We ran r2SCAN shifted to the HSE06 gap on Na3ThF7 (Cm) and found that its refractive index at long wavelengths is 1.41, its electronic permittivity is 1.97, its refractive index at 589 nm is 1.41, its birefringence at long wavelengths is 0.011, its birefringence at 589 nm is 0.011 and its Abbe number is 86.
We ran MACE-MPA-0 (machine-learned potential) on Sc<sub>2</sub>ZnCoGa<sub>4</sub> (Amm2) and found that its volume is 16.1 Å³ per atom.
When C<sub>20</sub>H<sub>10</sub>F<sub>6</sub> (C2/c) is calculated with r2SCAN+rVV10, the energy above hull is 294 meV/atom, the cohesive energy is 5.38 eV/atom and the density is 1.67 g/cm³.
We ran r2SCAN+rVV10 on Ba<sub>2</sub>Cu<sub>2</sub>ZrSe<sub>5</sub> (C2/m) (300 K) and found that its frequency below which heat is carried in 100 nm grains (50%) is 47 cm-1 and its frequency below which heat is carried in 100 nm grains (90%) is 100 cm-1.
We ran r2SCAN+rVV10 on YSi<sub>2</sub>(11-20) (P6/mmm) deposited on KErS<sub>2</sub>(0001) (R-3m) (remark: this method failed a lab check: work of separation) and found that its work of separation is 0.44 J/m².
When TiB (Pnma) is calculated with revPBE, the lattice constant a is 6.143 Å, the lattice constant b is 3.067 Å and the lattice constant c is 4.590 Å. Measurements on it find a = 6.12, b = 3.06, c = 4.56 Å (diffraction, on the paper's own axes).
When Ca<sub>6</sub>Te<sub>5</sub>Se (10-1) (C2/m) (Ca-terminated, with Ca<sub>4</sub>Te<sub>5</sub>Se beneath, from the bulk band edges) is calculated with r2SCAN+rVV10, the surface electron affinity is 2.83 eV.
When LiC<sub>2</sub>HO<sub>2</sub> (010) (P-1) (4.7 Å thin film) is calculated with DFT (PBEsol), the surface energy is 0.29 J/m².
We ran HSE06+SOC on conduction electrons in CdInSbSe (R3m) and found that its Seebeck coefficient at 900 K (doping 1e+18 per cm³) is -92 μV/K and its Seebeck coefficient at 900 K (doping 1e+19 per cm³) is -140 μV/K.
When Eu(OH)I (C2/m) is calculated with r2SCAN shifted to the HSE06 gap, the refractive index at 589 nm (along b) is 1.95, the refractive index at 589 nm (nearly perpendicular to the ab plane) is 1.96 and the refractive index at 589 nm (at 8° from a) is 1.96.
When Tl<sub>4</sub>GeSiSe<sub>6</sub> (P1) is calculated with hybrid DFT (HSE06), the computed least direct gap is 1.91 eV, the computed band gap with spin-orbit coupling is 1.68 eV and the computed least direct gap with spin-orbit coupling is 1.81 eV.
When a (0001)-oriented surface of MoN<sub>2</sub> (molybdenum dinitride) (P6<sub>3</sub>/mmc) (N-terminated, with Mo beneath, from the bulk band edges) is calculated with hybrid DFT (HSE06), the surface electron affinity is 5.43 eV.
We ran DFT (r2SCAN) on Mg<sub>11</sub>Rh<sub>2</sub> (I-43m) and found that its absorption of a small sphere in water (400 to 700 nm) is 14 μm²/μm³ and its absorption of a small sphere in water (700 to 1350 nm) is 3.8 μm²/μm³.
When La<sub>5</sub>Ru<sub>2</sub>Pt (I4/mcm) is calculated with DFT (r2SCAN), the resistivity times mean free path along worst axis is 29.7 ×10⁻¹⁶ Ω m².
We ran r2SCAN+rVV10 on C16H32CoN2O16P4 (P-1) and found that its quadrupole coupling size (Co) is 103 MHz and its highest NQR line (Co) is 21.4 MHz.
We ran GFN1-xTB (tight binding) on alpha-gallia and found that its volume is 10.4 Å³ per atom. As measured, Ga2O3 (C2/m) has a volume of 10.44 Å³/atom (273 K, diffraction).
We ran r2SCAN+rVV10 with HSE06 band edges on SrO(100) (Fm-3m) on top of BiVO<sub>4</sub>(010) (C2/c) and found that its valence offset (film less substrate) is 0.0451 eV and its conduction offset (film less substrate) is 1.68 eV.
We ran DFT (r2SCAN) on Y<sub>3</sub>RhCu<sub>2</sub> (P-3m1) and found that its mean Bader charge (Y) is 1.55 e, its mean Bader charge (Rh) is -2.07 e and its mean Bader charge (Cu) is -1.29 e.
When Ca<sub>2</sub>PbFeCl<sub>8</sub> (P2/m) is calculated with r2SCAN+U+rVV10 shifted to the HSE06 gap, the refractive index at 589 nm (at 39° from a) is 1.83, the refractive index at 589 nm (at 38° from c) is 1.86 and the refractive index at 589 nm (along b) is 1.91.
We ran r2SCAN+U on CsCeCrO<sub>4</sub> (Imma) and found that its volume is 16.2 Å³ per atom.
When BiAsSe (Pnma) (at 600 K) is calculated with r2SCAN+rVV10, the frequency below which heat is carried (50%) is 40 cm-1 and the frequency below which heat is carried (90%) is 165 cm-1.
We ran DFT (r2SCAN) on Li3Pu2TiS6 (C2/m) and found that its field gradient Vzz (Ti) is 4.76 ×10²¹ V/m², its field gradient's asymmetry (Ti) is 0.31, its quadrupole coupling size (Ti) is 28.4 MHz and its highest NQR line (Ti) is 6.03 MHz.
When Rb3H2I (P-3m1) is calculated with r2SCAN+rVV10 shifted to the HSE06 gap, the refractive index at 589 nm (across c) is 1.70 and the refractive index at 589 nm (along c) is 1.73.
We ran DFT (PBEsol) on the neutral Cu vacancy (site 2 of 3) in NiCu<sub>3</sub> (C2/m) (cell size N<sub>atoms</sub> = 32) (remark: doubtful: the average over energy may be far from the value at the Fermi level itself, and can even change the other way) and found that its density of states within about 0.4 eV of the Fermi level is 0.607 states/eV per atom.